[DFT (r2SCAN)] Zr6InGa3 (Cmcm, No. 63): critical temperature for antiferromagnetic order = 320 K, T_ord (mean field) = 390 K, total magnon bandwidth W_mag = 184 meV, speed of the fastest magnons = 52 km s⁻¹
[r2SCAN+U] Ba2LaMoO6 (C2/m, No. 12): critical temperature for antiferromagnetic order = 19 K, T_ord (mean field) = 41 K, asymptotic Curie temperature = -42 K, total magnon bandwidth W_mag = 22 meV, speed of the fastest magnons = 15 km s⁻¹, lowest magnon velocity = 1.4 km s⁻¹
[r2SCAN+U] Ti2VO3(PO4) (P1, No. 1): critical temperature for antiferromagnetic order = 26 K, T_ord (mean field) = 47 K, asymptotic Curie temperature = 13 K, total magnon bandwidth W_mag = 29 meV, speed of the fastest magnons = 2.5 km s⁻¹, lowest magnon velocity = 0.93 km s⁻¹
[r2SCAN+U] Rb2CrF5 (Pnma, No. 62): critical temperature for antiferromagnetic order = 4.2 K, T_ord (mean field) = 32 K, asymptotic Curie temperature = -32 K, total magnon bandwidth W_mag = 5.5 meV, speed of the fastest magnons = 2.4 km s⁻¹, lowest magnon velocity = 0.40 km s⁻¹
[r2SCAN+U] MgIn6WO12 (P-1, No. 2): critical temperature for antiferromagnetic order = 5.2 K, T_ord (mean field) = 7.7 K, asymptotic Curie temperature = -5.5 K, total magnon bandwidth W_mag = 2.8 meV, speed of the fastest magnons = 1.2 km s⁻¹, lowest magnon velocity = 0.58 km s⁻¹
[r2SCAN+U] rutile-type NiF2: critical temperature for antiferromagnetic order = 53 K, T_ord (mean field) = 71 K, asymptotic Curie temperature = -82 K, total magnon bandwidth W_mag = 19 meV, speed of the fastest magnons = 6.5 km s⁻¹, lowest magnon velocity = 3.9 km s⁻¹; vs experimental value: Néel temperature = 73 K (on a bulk sample), Curie-Weiss temperature = -116 K (tetragonal)
[DFT (r2SCAN)] HfCoPdZn (F-43m, No. 216): critical temperature for antiferromagnetic order = 424 K, T_ord (mean field) = 561 K, total magnon bandwidth W_mag = 421 meV, speed of the fastest magnons = 89 km s⁻¹
[DFT (r2SCAN)] Zr2FeAg (P4/mmm): critical temperature for antiferromagnetic order = 571 K, T_ord (mean field) = 926 K, asymptotic Curie temperature = 885 K
[DFT (r2SCAN)] BaCaMnS3 (Pnma): critical temperature for antiferromagnetic order = 43 K, T_ord (mean field) = 265 K, asymptotic Curie temperature = -309 K, total magnon bandwidth W_mag = 30 meV, speed of the fastest magnons = 18 km s⁻¹
[DFT (r2SCAN)] Sr2YCu3O6 (P4/mmm): critical temperature for antiferromagnetic order = 226 K, T_ord (mean field) = 385 K, asymptotic Curie temperature = -333 K, total magnon bandwidth W_mag = 455 meV, speed of the fastest magnons = 140 km s⁻¹, lowest magnon velocity = 10 km s⁻¹
[r2SCAN+U] CsBa2Co2F11 (I-4m2): critical temperature for antiferromagnetic order = 6.9 K, T_ord (mean field) = 113 K, asymptotic Curie temperature = -116 K, total magnon bandwidth W_mag = 6.7 meV, speed of the fastest magnons = 4.0 km s⁻¹, lowest magnon velocity = 1.2 km s⁻¹
[DFT (r2SCAN)] Cu2As2O7 (C2/c, No. 15): critical temperature for antiferromagnetic order = 60 K, T_ord (mean field) = 115 K, asymptotic Curie temperature = -113 K; vs experimental value: Néel temperature = 10 K (roughly, from the magnetic susceptibility, on a single crystal)
[r2SCAN+U] rhombohedral CoZrF6 (R-3): critical temperature for antiferromagnetic order = 2.7 K, T_ord (mean field) = 3.5 K, asymptotic Curie temperature = -4.5 K, total magnon bandwidth W_mag = 0.69 meV, speed of the fastest magnons = 0.47 km s⁻¹
[r2SCAN+U] MnTiO4 (P2/c, No. 13): critical temperature for antiferromagnetic order = 26 K, T_ord (mean field) = 40 K, asymptotic Curie temperature = 6.7 K, total magnon bandwidth W_mag = 12 meV, speed of the fastest magnons = 2.0 km s⁻¹, lowest magnon velocity = 0.83 km s⁻¹
[DFT (r2SCAN)] Cu5Mn2O10 (P-1, No. 2): critical temperature for antiferromagnetic order = 209 K, T_ord (mean field) = 346 K, asymptotic Curie temperature = -263 K
[r2SCAN+U] EuAg2SiSe4 (I222): critical temperature for antiferromagnetic order = 5.5 K, T_ord (mean field) = 7.3 K, asymptotic Curie temperature = -7.7 K, total magnon bandwidth W_mag = 0.57 meV, speed of the fastest magnons = 0.32 km s⁻¹
[DFT (r2SCAN)] SrGaOsO5 (C2/c): critical temperature for antiferromagnetic order = 302 K, T_ord (mean field) = 671 K, asymptotic Curie temperature = -586 K, total magnon bandwidth W_mag = 151 meV, speed of the fastest magnons = 82 km s⁻¹, lowest magnon velocity = 22 km s⁻¹
[DFT (r2SCAN)] KLiCoO3 (Cmcm): critical temperature for antiferromagnetic order = 81 K, lowest magnon velocity = 5.6 km s⁻¹
[r2SCAN+U] CuMg6ZnO8 (P4/mmm, No. 123): critical temperature for antiferromagnetic order = 6.7 K, T_ord (mean field) = 11 K, asymptotic Curie temperature = -20 K, total magnon bandwidth W_mag = 8.2 meV, speed of the fastest magnons = 5.2 km s⁻¹, lowest magnon velocity = 2.2 km s⁻¹
[r2SCAN+U] AgMo3O4(PO4)3 (P-1, No. 2): critical temperature for antiferromagnetic order = 3.3 K, T_ord (mean field) = 16 K, asymptotic Curie temperature = -12 K
[r2SCAN+U] MnH2CPO6 (C2/m, No. 12): critical temperature for antiferromagnetic order = 11 K, T_ord (mean field) = 18 K, asymptotic Curie temperature = -7.1 K, total magnon bandwidth W_mag = 2.3 meV, speed of the fastest magnons = 0.86 km s⁻¹, lowest magnon velocity = 0.37 km s⁻¹
[DFT (r2SCAN)] Ti3Zn2Ga2 (Cmmm, No. 65): critical temperature for antiferromagnetic order = 76 K, T_ord (mean field) = 219 K, asymptotic Curie temperature = 173 K, total magnon bandwidth W_mag = 258 meV, speed of the fastest magnons = 16 km s⁻¹, lowest magnon velocity = 2.3 km s⁻¹
[DFT (r2SCAN)] BaAg(SeO3)2 (C2/c, No. 15): critical temperature for antiferromagnetic order = 60 K, T_ord (mean field) = 110 K, asymptotic Curie temperature = -116 K, total magnon bandwidth W_mag = 58 meV, speed of the fastest magnons = 36 km s⁻¹, lowest magnon velocity = 11 km s⁻¹
[r2SCAN+U] Zn2NiSbO6 (P21/m, No. 11): critical temperature for antiferromagnetic order = 20 K, T_ord (mean field) = 64 K, asymptotic Curie temperature = 55 K, total magnon bandwidth W_mag = 67 meV, speed of the fastest magnons = 4.4 km s⁻¹, lowest magnon velocity = 0.24 km s⁻¹